{"formula": "lead tin telluride (Pb4SnTe5)", "sg": "I4/mmm, no. 139", "xc": "MACE-MPA-0 (machine-learned potential)", "average volume per atom [Å³/atom]": 35}
{"formula": "RbTaTeO6", "sg": "P-31c", "xc": "HSE06", "calculated E_gap [eV]": 4.0}
{"formula": "intermetallic Th2MgRuTl", "sg": "P21/m, no. 11", "xc": "r2SCAN", "hyperbolic window width [eV]": 0.00, "average interband ε₂ between 800 and 2500 nm": 46}
{"formula": "calcium bismuth phosphide (Ca8Bi5P)", "sg": "I-4, no. 82", "xc": "r²SCAN+rVV10", "K0 [GPa]": 40}
{"formula": "uranium tin chloride (USn2Cl8)", "sg": "C2/m, no. 12", "xc": "r²SCAN+rVV10", "calculated E_gap [eV]": 1.0}
{"formula": "Ti3Bi2", "sg": "R-3m", "xc": "r2SCAN", "electronic density of states at the Fermi level N(EF) [per eV per atom]": 0.52}
{"formula": "BaMnS2", "sg": "Cmcm", "case": "(130) surface, ending in Mn over BaS", "xc": "r²SCAN+rVV10", "Δz of surface Mn (positive away from the slab center) [Å]": -0.52}
{"formula": "Y0.5Gd0.5TiO3", "sg": "Pnma", "case": "random alloy", "xc": "r²SCAN+U", "average volume per atom [Å³/atom]": 12}
{"formula": "CaFe2O4-type BaHo2O4", "xc": "r2SCAN", "shear modulus of elasticity [GPa]": 66.6, "tensile modulus [GPa]": 171, "Poisson's ratio (μ)": 0.28, "ρ [g/cm^3]": 8.23, "bulk modulus B [GPa]": 129, "universal anisotropy": 0.11}
{"formula": "CeEuO2Br2", "sg": "P4mm, no. 99", "xc": "r²SCAN+rVV10", "N_5d(EF) of Ce in states/(eV·Ce atom)": 0.041, "N_4f(EF) of Ce in states/(eV·Ce atom)": 4.68, "N_5d(EF) of Eu in states/(eV·Eu atom)": 0.073, "N_4f(EF) of Eu in states/(eV·Eu atom)": 3.64, "N_2p(EF) of O in states/(eV·O atom)": 0.088, "N_4p(EF) of Br in states/(eV·Br atom)": 0.026}
{"formula": "strontium lanthanum selenide (SrLa2Se4)", "sg": "I-42d, no. 122", "case": "T = 600 K", "xc": "r²SCAN+rVV10", "median mean free path of heat carriers [nm]": 6.2, "v_median of heat-carrying phonons [km s⁻¹]": 2.1, "median heat-carrier lifetime [ps]": 2.9}
{"formula": "ordered In0.5Ga0.5S", "sg": "I4/mcm, no. 140", "xc": "PET-OMAD-S (machine-learned potential)", "K0 [GPa]": 37}
{"formula": "L12 NbRh3", "xc": "AM05", "average volume per atom [Å³/atom]": 14, "experiment": "volume 14.43 Å³/atom (diffraction)"}
{"formula": "gadolinium silver germanide (GdAgGe)", "sg": "P-62m, no. 189", "xc": "r2SCAN", "electronic density of states at the Fermi level N(EF) [per eV per atom]": 0.079}
{"formula": "cubic CsCl(110) covered by C-type Lu2O3(110)", "xc": "r²SCAN+rVV10 with HSE06 band edges", "valence band offset (Lu2O3 relative to CsCl) [eV]": 1.23, "conduction band offset (Lu2O3 relative to CsCl) [eV]": 0.354}
{"formula": "Ag2CuPO4", "sg": "P1, no. 1", "xc": "GW (G₀W₀@r²SCAN)", "calculated E_gap [eV]": 1.5}
{"formula": "Nb2MoRu", "sg": "Fm-3m", "xc": "r2SCAN", "average DOS within approximately ±0.2 eV of the Fermi level [states/eV per atom]": 0.459, "mean magnitude of the group velocity on the Fermi surface [10⁵ m/s]": 3.978, "GH [GPa]": 110.5, "Hill Young's modulus EH [GPa]": 287.6, "elastic modulus C11 [GPa]": 459.8, "elastic modulus C12 [GPa]": 132.6}
{"formula": "AgIn3Se5", "sg": "P1", "xc": "HSE06", "electronic dielectric constant": 6.94, "index of refraction": 2.63, "birefringence Δn": 0.047, "below-bandgap Fresnel reflectance": 0.202, "electronic polarizability [Å³ per formula unit]": 39.9}
{"formula": "Pd5B2", "sg": "C2/c", "xc": "r2SCAN", "L* value": 80, "redness (a*)": -1, "b*": 6, "C* (CIELAB color)": 6}
{"formula": "ScMoO2", "sg": "C2/c", "xc": "G₀W₀@HSE06", "exchange splitting of the conduction band minimum from G0W0 on top of HSE06 [eV]": 0.00, "VBM spin splitting (G0W0, HSE06 starting point) [eV]": 0.00}
{"formula": "K2ZrTeSe2", "sg": "Cmcm", "xc": "r²SCAN+rVV10", "average Bader charge of K [e]": 0.82, "average Bader charge of Zr [e]": 1.90, "average Bader charge of Te [e]": -1.13, "average Bader charge of Se [e]": -1.21}
{"formula": "intermetallic Y2NiPtGa4", "sg": "Amm2, no. 38", "xc": "r2SCAN", "resistivity–mean free path product along the worst axis [×10⁻¹⁶ Ω m²]": 28.0}
{"formula": "Ti4SnC2P(11-20) surface", "sg": "P-6m2, no. 187", "case": "7.9 Å slab", "xc": "HSE06", "work function [eV]": 3.9}
{"formula": "yttrium rhodium antimonide (Y5Rh2Sb)", "sg": "I4/mcm, no. 140", "xc": "r2SCAN", "absorption cross section per particle volume (C_abs/V) for a small sphere immersed in water, 400 to 700 nm [μm²/μm³]": 17, "absorption cross section per particle volume (C_abs/V) for a small sphere immersed in water, 700 to 1350 nm [μm²/μm³]": 6.5}